lead metaantimonate (C2/m, no. 12) by HSEsol → volume per atom 15 Å³/atom [observed: PbSb2O6 (P-31m): volume = 14.54 Å³/atom (diffraction)]
Mg$_3$Pd$_2$Ag$_3$ (P-62m, no. 189) by r2SCAN meta-GGA → abs. cross section per particle volume (small sphere in water, 400–700 nm) 28 μm²/μm³, abs. cross section per particle volume (small sphere in water, 700–1350 nm) 1.6 μm²/μm³
gallium(III) sulfide (C2/m, no. 12) by r2SCAN+rVV10 shifted to the HSE06 gap → b-axis refractive index at 589 nm 2.38, refractive index at 28° from [001] at a wavelength of 589 nm 2.45, principal refractive index at 589 nm (21° from a) 2.46
MnCo$_2$Ga$_8$ (Cmmm, no. 65), dilute Pd solute by r2SCAN meta-GGA (remark: it replaces Co; with a chemical potential of -0.52 eV for the replaced atom) → dissolution energy from the elemental solute -0.73 eV
V$_5$O$_9$ (P1, no. 1) by r2SCAN+U → effective DOS N$_v$ (T = 300 K) 9.5e+19 per cm³, energy separation to the next valence band of the same spin 0.05 eV, energy separation between the spin-up and spin-down valence-band maxima 2.12 eV
Ba$_3$Cu$_2$HgO$_6$ (P4/mmm, no. 123) by HSE06 hybrid DFT → largest unsigned sphere-projected magnetic moment among copper sites 0.65 Bohr magnetons
K$_2$MgZr$_2$Se$_6$ (C2/m, no. 12) by r2SCAN+rVV10 (remark: without LO-TO splitting) → highest phonon wavenumber at q = 0 (without LO–TO splitting) 266 cm^-1
Cs$_3$AcAs$_2$O$_6$ (P-3m1, no. 164) by r2SCAN meta-GGA → electric field gradient V$_{zz}$ at Ac 8.16 ×10²¹ V/m², η$_Q$(Ac) 0.00, electric field gradient V$_{zz}$ at As -23.2 ×10²¹ V/m², η$_Q$(As) 0.00, abs(C$_Q$) for As 174 MHz, highest NQR transition frequency for As 87.1 MHz
CaCu$_2$Si$_2$ (I4/mmm, no. 139), Cu and Si on each other's sites, charge: 0 by r2SCAN meta-GGA → site-exchange energy for two neighboring atoms 1.07 eV
LaAu3Te3 (R-3) by HSE06 hybrid DFT → calculated smallest direct gap 0.32 eV, calculated band gap in the presence of spin-orbit coupling 0.05 eV, calculated minimum direct band gap with spin-orbit coupling 0.17 eV
1T-SnSeS, terbium-on-tin substitution by r2SCAN+rVV10 with HSE06 band edges (remark: further charges may be stable) → unpaired electron count excluding 4f shells at charge 0 1, unpaired electron count excluding 4f shells at charge -1 0.00
Ca8As5Se (I-4), neutral As interstitial, 28-atom cell by r2SCAN meta-GGA → maximum host-atom displacement 0.568 Å
InAl3P3Bi (P3m1), at 4.5 GPa by HSEsol → lowest zone-center optical phonon frequency (negative if imaginary) 33.92 cm^-1
Y5NbN6 (C2/m) by r2SCAN meta-GGA → ħω_p 4.25 eV, r.m.s. Fermi speed 6.48 ×10⁵ m/s, resistivity–mean free path product (ρλ) 18.1 ×10⁻¹⁶ Ω m², smallest intraband plasma frequency 4.14 eV, maximum plasma frequency 4.32 eV, ρλ along the most favorable axis 17.1 ×10⁻¹⁶ Ω m²
Gd5Au2Te (I4/mcm) by r2SCAN meta-GGA → shear strain at peak stress 20 %, theoretical shear strength of the (001) planes in the a direction 5.05 GPa
Sr2CrPt3As4 (P-4m2) by r2SCAN meta-GGA → electronic density of states at the Fermi level N(E$_F$) 0.28 per eV per atom
MgZnS$_2$ (P3m1, no. 156), under uniaxial strain of +1% in the [1-100] direction by r2SCAN meta-GGA → lowest zone-center optical phonon frequency (negative if imaginary) 79.48 cm^-1, average lattice thermal conductivity at 300 K 16.75 W/(m K), κ$_L$ (⊥ c, 300 K) 18.06 W/(m K), κ$_L$ along the c axis at 300 K 14.15 W/(m K), average κ$_L$ at 300 K (isotopically pure) 17.50 W/(m K)
a-Ge–Sb–Te (29 at.% Ge, 34 at.% Sb and 37 at.% Te) by r2SCAN+rVV10 (remark: a learned potential made the glass) → ρ 5.765 g cm⁻³, E-modulus 29.999 GPa, mean coordination number 3.017, average distance between bonded atoms 2.757 Å, energy of formation ΔE$_f$ 0.077 eV per atom
ErVO4 (I41/a), at 300 K by r2SCAN meta-GGA → κ$_{lat}$ (a axis) 7.0 W/(m K), b-axis lattice thermal conductivity 7.0 W/(m K), κ$_{lat}$ (c axis) 5.7 W/(m K)
Cd$_5$Te$_4$Se (I-4, no. 82) by r2SCAN+rVV10 → calculated band gap E$_g$ 1.1 eV [observed: Cd5Te4Se (alloy, F-43m): band gap = 1.43 eV (photoluminescence)]
MgFeF$_4$ (P-1, no. 2) by HSE06 hybrid DFT → calculated band gap E$_g$ 3.9 eV
VP (10-10) covered by Nb$_3$Ge (100) by r2SCAN+rVV10 → separation work 3.57 J m-2, shortest interatomic distance across the interface 2.33 Å, contact potential V$_c$ -1.30 eV
Li$_4$OsH$_6$ (R-3c, no. 167) by r2SCAN meta-GGA → conduction-band effective mass 0.78 m0
LiCo$_3$C (Pm-3m, no. 221) by SevenNet-l3i5 (machine-learned potential) (remark: without LO-TO splitting) → highest phonon wavenumber at q = 0 (without LO–TO splitting) 641 cm^-1